Calculated properties

- TiSnO4 in #109: HSE06 calculated smallest direct band-gap energy E_g,dir 3.44 eV, calculated band gap with SOC 3.44 eV, calculated smallest same-k valence-to-conduction gap with SOC 3.44 eV
- C14H18O6 in #2: r²SCAN+rVV10 calculated smallest direct band-gap energy E_g,dir 3.36 eV
- TmGaO3 in P63cm: HSE06 (remark: 4f levels left out) calculated smallest direct band-gap energy E_g,dir 4.80 eV
- O1-NiO2 in #164: HSE06 calculated smallest direct band-gap energy E_g,dir 2.73 eV, calculated band gap with SOC 2.49 eV
- Sm4GaSbS9 in #41: r²SCAN+rVV10, corrected for spin-orbit coupling (remark: 4f levels left out) calculated smallest direct band-gap energy E_g,dir 2.50 eV; vs expt.: band gap = 2.23 eV (orthorhombic)
- FrAgPaS3 in Cmcm: r²SCAN+rVV10 calculated smallest direct band-gap energy E_g,dir 0.82 eV, calculated band gap with SOC 0.66 eV
- Sr3SeF3 in #148: HSE06 calculated smallest direct band-gap energy E_g,dir 1.59 eV, calculated band gap with SOC 1.32 eV
- Ag3SbBr2F6 in #12: r2SCAN calculated smallest direct band-gap energy E_g,dir 1.85 eV, calculated band gap with SOC 1.82 eV
- Tl3BiSe4 in R-3m: HSE06 calculated smallest direct band-gap energy E_g,dir 0.33 eV, calculated band gap with SOC 0.09 eV, calculated smallest same-k valence-to-conduction gap with SOC 0.09 eV
- Rb4V3F10 in #139: r²SCAN+U calculated smallest direct band-gap energy E_g,dir 2.74 eV
- Sr2IrO5 in #62: HSE06 calculated smallest direct band-gap energy E_g,dir 2.01 eV
- MgPo in #216: HSE06+D3 calculated smallest direct band-gap energy E_g,dir 2.03 eV, calculated band gap with SOC 1.22 eV, density ρ 5.56 g/cm^3, energy relative to competing phases 81 meV atom⁻¹; vs expt.: MgPo (NiAs type, P63/mmc): density = 6.7 g/cm³ (calculated from lattice parameters)
- Mo2(PO4)3 in #1: HSE06 calculated smallest direct band-gap energy E_g,dir 1.16 eV
- SmTbS3 in #62: HSE06 (remark: 4f levels left out) calculated smallest direct band-gap energy E_g,dir 1.50 eV
- Ba3(Te2O5)(TeO3)Br2 in #62: HSE06 calculated smallest direct band-gap energy E_g,dir 4.60 eV, calculated band gap with SOC 4.44 eV, calculated smallest same-k valence-to-conduction gap with SOC 4.56 eV
- C6H6ClNO2 in #14: r²SCAN+rVV10 calculated smallest direct band-gap energy E_g,dir 2.79 eV
- BiNbO4 in #52: HSE06 calculated smallest direct band-gap energy E_g,dir 4.42 eV; vs expt.: BiNbO4 (P-1): band gap = 3.36 eV (powder, diffuse reflectance)
- VSbO4 in #60: r2SCAN calculated smallest direct band-gap energy E_g,dir 2.44 eV
- LiSiBO4 in #82: HSE06 calculated smallest direct band-gap energy E_g,dir 9.10 eV
- TiS3 in #63: GW (G0W0 from r²SCAN) calculated smallest direct band-gap energy E_g,dir 1.04 eV, spectral weight of the quasiparticle peak at the VBM 0.73, renormalisation factor Z at the conduction-band minimum 0.71; vs expt.: TiS3 (P21/m): band gap = 0.9 eV (77 K, photocurrent spectroscopy)
- CaSnSiO5 in C2/c: GW (G0W0 from r²SCAN) calculated smallest direct band-gap energy E_g,dir 6.44 eV, spectral weight of the quasiparticle peak at the VBM 0.79, renormalisation factor Z at the conduction-band minimum 0.85, calculated band gap with SOC 6.35 eV, calculated smallest same-k valence-to-conduction gap with SOC 6.44 eV
- hexagonal antiperovskite Ba3SbN: HSE06 calculated smallest direct band-gap energy E_g,dir 1.48 eV, calculated band gap with SOC 1.34 eV
- SrNi2Sn2O7 in I4/mmm: HSE06 calculated smallest direct band-gap energy E_g,dir 3.25 eV, calculated band gap with SOC 3.25 eV
- CsTl2Sn2Cl7 in Imm2: HSE06 calculated smallest direct band-gap energy E_g,dir 2.79 eV, calculated band gap with SOC 2.63 eV, calculated smallest same-k valence-to-conduction gap with SOC 2.63 eV
- C17H16ClCuN3O2 in #4: HSE06 calculated smallest direct band-gap energy E_g,dir 2.94 eV
- K2S3O6 in Pnma: r2SCAN calculated smallest direct band-gap energy E_g,dir 4.05 eV
- type IV KGdP4O12: r2SCAN calculated smallest direct band-gap energy E_g,dir 5.40 eV
- C13H11NNiO6 in P-1: HSE06 calculated smallest direct band-gap energy E_g,dir 4.12 eV
- Ba3Bi2RuO9 in #2: HSE06 calculated smallest direct band-gap energy E_g,dir 1.33 eV
- ordered BeTe0.5S0.5 in #122: HSE06 calculated smallest direct band-gap energy E_g,dir 2.99 eV, calculated band gap with SOC 2.85 eV, calculated smallest same-k valence-to-conduction gap with SOC 2.85 eV
- Ba2CaV2Si4O14 in #1: HSE06 calculated smallest direct band-gap energy E_g,dir 3.42 eV
- CoNb2O6 in Pbcn: PBE calculated smallest direct band-gap energy E_g,dir 0.37 eV